Calculated properties

1. InAl3P3Sb (No. 8): DFT (PBEsol) mean atomic volume 23.7 Å3/atom
2. Na2PaBr6 (No. 163): r2SCAN+rVV10 mean atomic volume 32.1 Å3/atom
3. SrScMg4 (No. 216): r2SCAN meta-GGA mean atomic volume 26.9 Å3/atom
4. CsK2LiGe2Si2 (No. 62): r2SCAN meta-GGA mean atomic volume 31.2 Å3/atom
5. Sc2CrCo3 (No. 166): r2SCAN meta-GGA mean atomic volume 13.4 Å3/atom
6. Sr2Ag3InAl4 (No. 115): r2SCAN meta-GGA mean atomic volume 22.6 Å3/atom
7. B2 LaMg (No. 221): HSE06 hybrid DFT mean atomic volume 31.5 Å3/atom [expt.: volume 31.17 Å³/atom (diffraction)]
8. Sc2FeVO6 (No. 146), -2.4% biaxial strain in the (0001) plane: r2SCAN meta-GGA (remark: doubtful) mean atomic volume 10.6 Å3/atom
9. In5AlP5As (No. 156): DFT (PBEsol) mean atomic volume 25.0 Å3/atom
10. Ta2Mo2S7Te (No. 156), +0.5% uniaxial strain along [1-100]: r2SCAN+D3(BJ) mean atomic volume 19.6 Å3/atom
11. BaPdO3 (No. 12): OFR2 mean atomic volume 14.6 Å3/atom
12. TaW2Si6 (No. 21): r2SCAN meta-GGA mean atomic volume 13.7 Å3/atom
13. LiY2Si2 (P4/mbm): r2SCAN meta-GGA mean atomic volume 21.6 Å3/atom
14. Tl2US2F2 (No. 12): r2SCAN+rVV10 mean atomic volume 24.0 Å3/atom
15. Rb3DyV2O8 (No. 164): r2SCAN meta-GGA mean atomic volume 17.5 Å3/atom
16. SrAu4GaAl8 (No. 99): r2SCAN meta-GGA mean atomic volume 19.1 Å3/atom
17. Ca2CuAu3Sn4 (No. 115): r2SCAN meta-GGA mean atomic volume 23.5 Å3/atom
18. K2Ni12As7 (No. 174): r2SCAN meta-GGA mean atomic volume 14.1 Å3/atom [expt.: volume 13.72 Å³/atom (diffraction)]
19. C8H20ClLiO8 (No. 15): r2SCAN+rVV10 mean atomic volume 8.4 Å3/atom
20. Sr5CaO6 (C2/m): MACE-MPA-0 (machine-learned potential) mean atomic volume 17.0 Å3/atom
21. Ba2EuPuO6 (No. 14): r2SCAN+U mean atomic volume 16.7 Å3/atom
22. Ac6O5I6 (No. 25): rev-vdW-DF2 mean atomic volume 29.2 Å3/atom
23. HfAuZn3 (Pnma): r2SCAN meta-GGA mean atomic volume 16.7 Å3/atom
24. Sr2AgZnF8 (No. 2): r2SCAN meta-GGA mean atomic volume 14.9 Å3/atom